CsBr3 (#62) by hybrid DFT (HSE06) => calculated VBM–CBM gap 3.27 eV
Co12Zr2As7 (#174) by DFT (r2SCAN) => V/N 12.9 Å³/atom
1T-ZrS2 by r2SCAN+SOC (remark: The undoped crystal's own electrons and holes change the coefficient by 10 μV/K or more up to 10¹⁸ per cm³ at 900 K, and the second set's often at heavier doping and lower temperature too. Those values hang on the gap, and on giving electrons and holes the same relaxation time. r2SCAN usually makes a gap too narrow. HSE06 gives these bands a gap of 1.66 eV) => intrinsic conductivity normalised by the relaxation time τ at 600 K 0.00020 ×10¹⁸ per Ω m s, intrinsic conductivity normalised by the relaxation time τ at 900 K 0.015 ×10¹⁸ per Ω m s
Ga (#12) by DFT (r2SCAN) => CIELAB lightness 94, a* (CIELAB colour) -1, b* value -1, C*ab 2
BaTa2O6 (Pbam) by DFT (r2SCAN) => electron–LO-phonon coupling constant αe 4.11, stabilisation energy of the electron polaron 306 meV, Frohlich coupling strength for holes 4.27, stabilisation energy of the hole polaron 319 meV, average LO phonon energy 72 meV
Mn2YS4 (#2) by DFT (r2SCAN) => calculated minimum vertical gap between the valence and conduction bands 0.56 eV
NiSi2 (#225), Mo substituting for Ni (Mo_Ni), 1/16 substitution by rVV10 => energy of substitution 1.20 eV
Ni4Fe3 (#71) by DFT (r2SCAN) => formation energy from the elements -0.09 eV atom⁻¹
pyrite-type MgTe2 (#205), at a temperature of 300 K by r2SCAN+rVV10 => median mean free path of heat-carrying phonons 32 nm, median velocity of the phonons responsible for heat conduction 1.3 km/s, median τph (heat carriers) 29 ps
Zr4B33 (#164), spin polarisation off by DFT (r2SCAN) => V/N 8.1 Å³/atom
ZnGa2O4 (Imma) by r2SCAN shifted to the HSE06 gap => refractive index at 589 nm for light polarized along a 1.93, n (E ∥ b, λ = 589 nm) 1.94, c-axis refractive index at 589 nm 1.93; vs experiment: ZnGa2O4 (Fd-3m): refractive index = 1.91 (spectroscopic ellipsometry); ZnGa2O4 (spinel, Fd-3m): refractive index = 2.074 (single crystal, at 300 nm, ellipsometry)
PtGdAs (#194) by DFT (r2SCAN) => Gd 5d orbital occupancy per atom 2.0, normalized first moment of the occupied Gd 5d projected density of states about EF -3.21 eV, Gd 4f orbital occupancy per atom 7.1, normalized first moment of the occupied Gd 4f projected density of states about EF -5.58 eV, Pt 5d orbital occupancy per atom 8.9, normalized first moment of the occupied Pt 5d projected density of states about EF -3.68 eV
Ca3LiP2H (#62) by DFT (r2SCAN) => energy above hull (E_hull) 0.0 meV atom⁻¹, cohesion energy 3.59 eV atom⁻¹, density ρ 2.33 g/cm^3
CoCe2RaS5 (#140) by DFT (r2SCAN) => absolute local spin moment on Ce including SOC 0.95 Bohr magnetons, absolute local spin moment on Co including SOC 2.25 Bohr magnetons
ZrGeTe4 (#36) by r2SCAN+rVV10 and r2SCAN => electron–LO-phonon coupling constant αe 0.238, stabilisation energy of the electron polaron 3.9 meV, polaron effective mass m*p (electron) 0.37 m_e, Frohlich coupling strength for holes 0.276, stabilisation energy of the hole polaron 4.6 meV, polaron-renormalised hole mass 0.41 m_e
PtSnVSe6 (#8) by r2SCAN+D3(BJ) => total magnetic moment per atom 0.15 μB/atom
Zn12TiHfY2 (#187) by DFT (PBEsol) => spectral reflectance at 589 nm 53.79 %, 589 nm refractive index 2.714, extinction coefficient κ (λ = 589 nm) 3.114, 193 nm refractive index 1.042, extinction coefficient κ (λ = 193 nm) 2.441
beta-KrF2, pressurized to 3 GPa by HSE06+D3 => V/N 17.9 Å³/atom
VCeO3 (#14) by r2SCAN+U => minimum V–O interatomic distance 1.98 Å, minimum Ce–O interatomic distance 2.39 Å
Al2GaFeBa (#123) by DFT (r2SCAN) => total magnetic moment per atom 0.00 μB/atom
CdCaAsH (#186), [11-20] axis strained uniaxially by +1% by DFT (r2SCAN) => a 4.352 Å, c 9.850 Å, density ρ 4.666 g/cm^3, mean distance to the closest neighbouring atom 2.227 Å, smallest first-neighbour distance of hydrogen 1.848 Å, longest center-to-vertex distance in the H coordination polyhedron 1.848 Å
C8H8Br2 (#14) by r2SCAN+rVV10 => energy above hull (E_hull) 106 meV atom⁻¹, cohesion energy 4.69 eV atom⁻¹, density ρ 2.19 g/cm^3
NpAcN3 (#167) by DFT (r2SCAN) => conduction-band effective mass 0.89 m_e
AlPtAu2 (#99) by DFT (r2SCAN) => mean ε2 over 800–2500 nm (interband only, no Drude term) 38
Ca2NF (#227), C substituting for N (C_N) by r2SCAN with HSE06 band edges (remark: further charges may be stable) => number of unpaired electrons per defect of charge +1 2, number of unpaired electrons per defect of charge 0 1, number of unpaired electrons per defect of charge -1 0.00
LaIrGa6 (P4/mmm) by DFT (r2SCAN) => Im ε_inter at ħω = 0.5 eV 87, Im ε_inter at ħω = 0.75 eV 54, Im ε_inter at ħω = 1 eV 35, Im ε_inter at ħω = 1.25 eV 23, Im ε_inter at ħω = 1.5 eV 18, Im ε_inter at ħω = 2 eV 19
C20H14CuN10O14S4 (#2) by hybrid DFT (HSE06) => calculated VBM–CBM gap 2.68 eV
CrFeTeO6 (#102) by r2SCAN+U => Fe root mean square displacement (1D RMSD) at 298 K 0.061 Å, Cr root mean square displacement (1D RMSD) at 298 K 0.053 Å, Te root mean square displacement (1D RMSD) at 298 K 0.048 Å, O root mean square displacement (1D RMSD) at 298 K 0.070 Å
InO (#139), C substituting for O (C_O) by DD-RSH-CAM => (-/2-) defect level above the top of the valence band 2.33 eV, (-/2-) defect level below the bottom of the conduction band 0.01 eV
AlNiPtLa (#160), neutral Ni self-interstitial (Ni_i), 32-atom supercell by DFT (r2SCAN) => density of states within about 0.4 eV of the Fermi energy 0.564 states/eV per atom
Ta2NiRh (I4/mmm) by DFT (r2SCAN) => mean Ta Bader volume 14.1 Å³, mean Ni Bader volume 13.4 Å³, mean Rh Bader volume 17.8 Å³
IrFeCu2O4 (#164) by r2SCAN+U => shear modulus of elasticity 44.4 GPa, elastic modulus 123 GPa, Poisson ratio (ν) 0.38, density ρ 7.67 g/cm^3, K 163 GPa, elastic anisotropy index Aᵁ 1.9